dolomite CaMg(CO3)2: calculated and measured properties

### Lattice constant c
| source | value | notes |
|---|---|---|
| HSEsol | 15.84 Å | calculated |
| optB86b-vdW | 15.9 Å | calculated |
| BLYP | 16.38 Å | calculated |
| rVV10 | 15.97 Å | calculated |
| PBE | 16.22 Å | calculated |
| r²SCAN+D3 | 15.84 Å | calculated |
| PBE+D3 | 15.98 Å | calculated |
| HSE06 | 16.09 Å | calculated |
| r²SCAN+D4 | 15.91 Å | calculated |
| revPBE+D3 | 15.99 Å | calculated |
| r2SCAN | 15.91 Å | calculated |
| PBE0 | 16.08 Å | calculated |
| LDA | 15.51 Å | calculated |
| PBEsol | 15.85 Å | calculated |
| lab | 16.01 Å | dolomite |
| lab | 15.96 Å | dolomite |
| lab | 16.02 Å | dolomite, single crystal, X-ray diffraction |

### Entropy at 300 K
| source | value | notes |
|---|---|---|
| PBEsol | 157.3 J/(K mol CaMgC2O6) | calculated |
| PET-OMAD-S (machine-learned potential) | 160.6 J/(K mol CaMgC2O6) | calculated |
| lab | 154.89 J/(mol K) | standard entropy, dolomite, 298 K |
| lab | 155.18 J/(mol K) | standard entropy, 298.15 K |
| lab | 155.2 J/(mol K) | standard entropy, 298.15 K, evaluated compilation |

### Heat capacity at 300 K
| source | value | notes |
|---|---|---|
| PBEsol | 157.5 J/(K mol CaMgC2O6) | calculated |
| PET-OMAD-S (machine-learned potential) | 158.1 J/(K mol CaMgC2O6) | calculated |
| lab | 157.53 J/(mol K) | heat capacity, dolomite, single crystal, 298 K |

### Formation energy
| source | value | notes |
|---|---|---|
| RPA, on the r²SCAN structure | -2.35 eV/atom | calculated |
| RPBE | -2.019 eV/atom | calculated |
| vdW-DF3-opt2 | -2.324 eV/atom | calculated |
| revPBE | -2.025 eV/atom | calculated |
| r2SCAN | -2.328 eV/atom | calculated |
| MS2 | -2.196 eV/atom | calculated |
| rev-vdW-DF2 | -2.294 eV/atom | calculated |
| HSEsol | -2.312 eV/atom | calculated |
| PBE0 | -2.247 eV/atom | calculated |
| LDA | -2.475 eV/atom | calculated |
| B3LYP | -2.328 eV/atom | calculated |
| HSE06 | -2.239 eV/atom | calculated |
| PBE | -2.156 eV/atom | calculated |
| PBEsol | -2.242 eV/atom | calculated |
| lab | -2326.3 kJ/mol, or -2.411 eV/atom | formation enthalpy, dolomite, 298 K |
| lab | -2324.5 kJ/mol, or -2.4092 eV/atom | formation enthalpy, dolomite, 298 K |
| lab | -2330 kJ/mol, or -2.41 eV/atom | formation enthalpy, 298.15 K, Holland-Powell assessment of calorimetry and phase equilibria |

### Lattice constant a
| source | value | notes |
|---|---|---|
| PBE+D3 | 4.832 Å | calculated |
| vdW-DF2 | 4.886 Å | calculated |
| LDA | 4.761 Å | calculated |
| PBEsol | 4.818 Å | calculated |
| r2SCAN | 4.81 Å | calculated |
| HSE06 | 4.809 Å | calculated |
| HSE06+D3 | 4.785 Å | calculated |
| r²SCAN+D4 | 4.809 Å | calculated |
| BLYP | 4.883 Å | calculated |
| PBE | 4.854 Å | calculated |
| MS2 | 4.808 Å | calculated |
| revTPSS | 4.83 Å | calculated |
| PBE0 | 4.808 Å | calculated |
| r²SCAN0 | 4.782 Å | calculated |
| lab | 4.803 Å | dolomite |
| lab | 4.81 Å | dolomite |

### Static dielectric constant
| source | value | notes |
|---|---|---|
| RPBE | 8.61 | calculated |
| PBE | 8.1 | calculated |
| r²SCAN+D3 | 7.43 | calculated |
| HSE06 | 7.4 | calculated |
| BLYP | 8.02 | calculated |
| PBE0 | 7.41 | calculated |
| B3LYP | 7.41 | calculated |
| LDA | 7.68 | calculated |
| PBEsol | 7.799 | calculated |
| revPBE | 8.48 | calculated |
| HSEsol | 7.29 | calculated |
| r2SCAN | 7.47 | calculated |
| r²SCANh | 7.29 | calculated |
| revPBE+D3 | 7.9 | calculated |
| lab | 8 | dolomite |
| lab | 6.8 | dolomite, mean value for natural mineral |
| lab | 7.7 | dolomite, mineral, radio to microwave frequency |

### Grüneisen parameter at 300 K
| source | value | notes |
|---|---|---|
| PBEsol | 1.011 | calculated |
| PET-OMAD-S (machine-learned potential) | 0.924 | calculated |
| lab | 1.087 | single crystal, 298 K, thermodynamic, with Hill average bulk modulus |
| lab | 1.06 | dolomite, 298 K |

### Highest zone-center phonon (calculated without LO-TO splitting)
| source | value | notes |
|---|---|---|
| PET-OMat-S (machine-learned potential) | 1415 cm⁻¹ | calculated |
| PET-OMAD-S (machine-learned potential) | 1426 cm⁻¹ | calculated |
| PBEsol | 1441 cm⁻¹ | calculated |
| HSE06 | 1492 cm⁻¹ | calculated |
| r²SCAN+D3(BJ) | 1459 cm⁻¹ | calculated |
| HISS | 1540 cm⁻¹ | calculated |
| r2SCAN | 1453 cm⁻¹ | calculated |
| lab | 1441 cm⁻¹ | 295 K, Raman |

### Bulk modulus
| source | value | notes |
|---|---|---|
| PBEsol | 96.51 GPa | calculated |
| LDA | 108 GPa | calculated |
| r²SCANh, Reuss's bound, as under hydrostatic pressure | 96.1 GPa | calculated |
| HSE06 | 94.7 GPa | calculated |
| PBE+D3, Reuss's bound, as under hydrostatic pressure | 89.2 GPa | calculated |
| r2SCAN | 99 GPa | calculated |
| rev-vdW-DF2 | 94.4 GPa | calculated |
| revPBE+D3 | 90.5 GPa | calculated |
| vdW-DF2, Reuss's bound, as under hydrostatic pressure | 87.3 GPa | calculated |
| PBE | 87.3 GPa | calculated |
| r²SCAN+rVV10 | 103 GPa | calculated |
| BEEF-vdW, Reuss's bound, as under hydrostatic pressure | 80.5 GPa | calculated |
| optB88-vdW, Reuss's bound, as under hydrostatic pressure | 91.9 GPa | calculated |
| PBE0 | 94.9 GPa | calculated |
| lab | 94.9 GPa | dolomite, single crystal, 298 K, adiabatic |
| lab | 94.3 GPa | dolomite, 298 K |
| lab | 94.1 GPa | dolomite, single crystal, high-pressure single-crystal X-ray diffraction |
| lab | 90.7 GPa | dolomite, ordered, powder, 298 K, high-pressure synchrotron X-ray diffraction |

### C13
| source | value | notes |
|---|---|---|
| MS2 | 60.6 GPa | calculated |
| rev-vdW-DF2 | 59.1 GPa | calculated |
| vdW-DF3-opt2 | 61.1 GPa | calculated |
| HSE06 | 57.5 GPa | calculated |
| PBEsol | 61.73 GPa | calculated |
| LDA | 71.9 GPa | calculated |
| PBE | 53 GPa | calculated |
| vdW-DF2 | 55.5 GPa | calculated |
| PBE+D3 | 58.6 GPa | calculated |
| r2SCAN | 62.3 GPa | calculated |
| B3LYP | 54.8 GPa | calculated |
| r²SCAN+D3 | 64.8 GPa | calculated |
| LAK | 66.5 GPa | calculated |
| PBE0 | 57.9 GPa | calculated |
| lab | 57.4 GPa | ultrasonic |
| lab | 59 GPa | Brillouin scattering |